crystal; symmetry; system; measured; functional; harmonic heat capacity at 298 K by r2SCAN [J/(mol K)]
cubic MgPdSn; F-43m; -; -; r²SCAN, harmonic, at constant volume; 71.4
orthorhombic samarium orthoaluminate (SmAlO3); Pnma; -; -; r²SCAN, harmonic, at constant volume; 91.0
rhombohedral Rb2K2CdP2; R-3m; element: K; -; r²SCAN+rVV10, harmonic, at constant volume; 168.7
tetragonal CsBaMg3P3; P4/nmm; element: Ba; -; r²SCAN+rVV10, harmonic, at constant volume; 181.6
Li2MgGeO4; C2/m; -; -; r²SCAN, harmonic, at constant volume; 143.2
orthorhombic Li2CdBr4; Pmn2_1; -; -; r²SCAN+rVV10, harmonic, at constant volume; 163.1
marcasite-type RuTe2; Pnnm; -; RuTe2 (Pa-3): heat capacity = 72.42 J/(mol K) (powder, 298.15 K, adiabatic calorimetry); r²SCAN+rVV10, harmonic, at constant volume; 70.5
orthorhombic lead monoxide (PbO); Pmn2_1; -; PbO (red, tetragonal, P4/nmm): heat capacity = 45.81 J/(mol K) (298 K); r²SCAN+rVV10, harmonic, at constant volume; 44.6
orthorhombic Li3H2F; Cmc2_1; -; -; r²SCAN, harmonic, at constant volume; 90.6
Mg5N2TeCl2; I4/mmm; -; -; r²SCAN+rVV10, harmonic, at constant volume; 212
tetragonal platinum monoxide (PtO); -; -; -; r²SCAN, harmonic, at constant volume; 37.6
triclinic LiBeBO3; P-1; -; -; r²SCAN, harmonic, at constant volume; 83.4
cubic Th3Ni3Sb4; I-43d; element: Sb; -; r²SCAN, harmonic, at constant volume; 241
rhombohedral Li6HgBi; R-3m; -; -; r²SCAN+rVV10, harmonic, at constant volume; 177.6
hexagonal Nb3AsTe3; P6_3/m; -; -; r²SCAN, harmonic, at constant volume; 165.2
rhombohedral BeNiF6; R-3; -; -; r²SCAN, harmonic, at constant volume; 153.6
tetragonal LaRu2Ge2; I4/mmm; element: Ge; -; r²SCAN, harmonic, at constant volume; 117.0
SrCuAs; P63/mmc; -; -; r²SCAN, harmonic, at constant volume; 72.0
cubic Rh2CuSi; Fm-3m; -; -; r²SCAN, harmonic, at constant volume; 91.6
orthorhombic dibarium titanate (Ba2TiO4); Cmcm; -; Ba2TiO4 (P21/c): heat capacity = 145.59 J/(mol K) (298 K); r²SCAN+rVV10, harmonic, at constant volume; 146.3
AlB2-type ThAl2; -; -; -; r²SCAN, harmonic, at constant volume; 67.8
hexagonal Pt2InSb; P-6m2; -; -; r²SCAN, harmonic, at constant volume; 96.8
monoclinic Na5Lu6AuS12; C2; -; -; r²SCAN, harmonic, at constant volume; 557
Ca2PbSnSe4; Cmmm; -; -; r²SCAN+rVV10, harmonic, at constant volume; 193.6
tetragonal Ra2SrMoO6; I4/m; -; -; r²SCAN, harmonic, at constant volume; 209
tetragonal lithium orthothiophosphate (Li3PS4); I-42m; -; -; r²SCAN, harmonic, at constant volume; 165.6
Pd2CuZn; Fm-3m; element: Cu; -; r²SCAN, harmonic, at constant volume; 94.8
monoclinic sodium tetrahydroxyzincate (Na2Zn(OH)4); P2_1/c; -; -; r²SCAN, harmonic, at constant volume; 177
cubic lithia (Li2O); Fm-3m; -; heat capacity = 54.1 J/(mol K) (298 K); r²SCAN, harmonic, at constant volume; 51.3
monoclinic tetralithium orthosilicate (Li4SiO4); Cm; -; Li4SiO4 (P21/m): heat capacity = 163.6 J/(mol K) (300 K); r²SCAN, harmonic, at constant volume; 148.5
ScZr2NbC4; I4/mmm; -; -; r²SCAN, harmonic, at constant volume; 148.0
hexagonal Ba3MgS3Cl2; P6_3/mcm; -; -; r²SCAN+rVV10, harmonic, at constant volume; 213.3